Calculated properties

Se$_2$I (C2/m, No. 12)
functional: HSE06+D3(BJ)
calculated bandgap: 1.06 eV

Y2ZnGeO6 (R3)
functional: optB86b-vdW
enthalpy of formation: -2.78 eV per atom

LiAg2CeCl8 (#10)
functional: r2SCAN+rVV10 shifted to the HSE06 gap
calculated absorption threshold measured from the band-gap energy: 0.07 eV
lowest photon energy with direct absorption coefficient α$_{dir}$ ≥ 10 μm⁻¹: 0.35 eV
α$_{dir}$(589 nm): 24 per μm
theoretical maximum power conversion efficiency of a 0.5 μm thick solar cell from direct absorption: 3.2 %

HfBe$_5$ (P6/mmm, No. 191)
functional: r²SCAN
PDOS(E$_F$) of hafnium 5d orbitals per eV per atom of Hf: 0.87

MgV$_2$O$_5$ (Cmcm, No. 63)
functional: PBEsol
volume per atom: 12.6 A^3/atom

Sr$_3$LaPt$_2$ (C2/m, No. 12)
functional: r²SCAN
EFG V$_{zz}$ (La): -2.86 ×10²¹ V/m²
EFG asymmetry (La): 0.97
abs(C$_Q$) for La: 14.2 MHz
highest nuclear quadrupole resonance frequency of lanthanum: 2.74 MHz

HfTe$_5$ (Cmcm, No. 63)
functional: CAM-B3LYP
remark: doubtful
calculated largest E$_g$ near the Fermi energy: 2.140 eV
calculated occupied-unoccupied gap: 2.140 eV
expt.: band gap 0.03 eV (single crystal, 185 K, ARPES)

RbKIn2Pb2 (No. 99)
functional: r²SCAN
NN In–Pb separation: 3.11 Å
NN K–Pb separation: 3.65 Å
NN Rb–Pb separation: 3.70 Å

Pd8Si2Te (C2/m)
functional: r²SCAN
incompressibility: 150 GPa

HgInSI (P3m1)
functional: r2SCAN+rVV10
enthalpy of formation: -0.47 eV per atom

BiSc(PO4)2 (P-3m1)
functional: r²SCAN
remark: has imaginary modes
lowest phonon frequency ω$_{min}$ (imaginary shown as negative): -108 cm⁻¹
phonon cutoff frequency: 1166 cm⁻¹
ω$_{LO}$,max at Γ: 1145 cm⁻¹

Lu/Ge(001) metal-semiconductor junction
functional: r2SCAN with HSE06 band edges
Schottky barrier Φ$_n$: 0.0322 eV
Schottky barrier Φ$_p$: 0.620 eV

Ca$_4$MgSi$_2$N$_6$ (Fddd, No. 70), phosphorus atom occupying a silicon lattice site
functional: r2SCAN with HSE06 band edges
remark: further charges may be stable
transition level (+/−) above E$_v$: 2.97 eV
transition level (+/−) below E$_c$: 0.68 eV

TiIrZn$_3$ (P2$_1$/m, No. 11)
functional: r²SCAN
enthalpy of formation: -0.37 eV per atom

CaLaIrCu (Amm2, No. 38)
functional: r²SCAN
DOS at the Fermi level (SOC included): 0.55 per eV per atom
atomisation energy per atom including spin-orbit effects: 4.44 eV per atom

Cu2AuSn (Ama2)
functional: r²SCAN
R at λ = 450 nm: 61 %
R at λ = 550 nm: 66 %
R at λ = 633 nm: 67 %
R at λ = 650 nm: 67 %

Sr$_2$Au$_2$BiAs (P$\bar{6}$m2, No. 187)
functional: r2SCAN+rVV10
mass density: 8.76 g cm⁻³

AcCrO$_4$Cl (C2/m, No. 12)
functional: r²SCAN
splitting of the top two valence bands: 0.26 eV

wurtzite CdTe, chromium atom occupying a cadmium lattice site, at the allowed chemical potentials that minimize its formation energy
functional: r2SCAN+rVV10 with HSE06 band edges
defect formation enthalpy with the Fermi energy at midgap: 0.87 eV

TaPd$_2$Au$_6$ (C2/m, No. 12)
functional: r²SCAN
shear modulus of elasticity: 36.2 GPa
E-modulus: 101 GPa
Poisson's ratio ν: 0.40
mass density: 17.2 g cm⁻³
bulk modulus B: 166 GPa
universal anisotropy index A^U: 0.93

β-Li$_3$PO$_4$ (Pmn2$_1$, No. 31), -3% uniaxial deformation along [100], cell otherwise fixed
functional: GW (G0W0@PBEsol)
calculated bandgap: 9.10 eV
expt.: unstrained Li3PO4 (γ, Pnma): band gap 8.0 eV (single crystal)

HoRh$_3$C (Pm$\bar{3}$m, No. 221)
functional: r²SCAN
mean atoms-in-molecules (AIM) basin volume for Ho: 13.9 Å3
mean atoms-in-molecules (AIM) basin volume for Rh: 16.4 Å3
mean atoms-in-molecules (AIM) basin volume for C: 7.6 Å3

LiUO$_2$(PO$_4$)·4H$_2$O (P4/n, No. 85)
functional: r2SCAN+rVV10
conduction-band density-of-states effective mass: 43 m_0
effective density of states for electrons at room temperature: 7.1e+21 cm^-3
energy of the next conduction band above the lowest one: 0.00 eV
effective mass of holes: 9.8 m_0
hole density-of-states effective mass: 15 m_0
effective valence band density of states (300 K): 1.5e+21 cm^-3

Fr$_2$TlGaF$_6$ (Fm$\bar{3}$m, No. 225)
functional: r2SCAN shifted to the HSE06 gap
lowest photon energy with direct absorption coefficient α$_{dir}$ ≥ 10 μm⁻¹: 6.56 eV
α$_{dir}$(589 nm): 0.00 per μm
theoretical maximum power conversion efficiency of a 0.5 μm thick solar cell from direct absorption: 0.0 %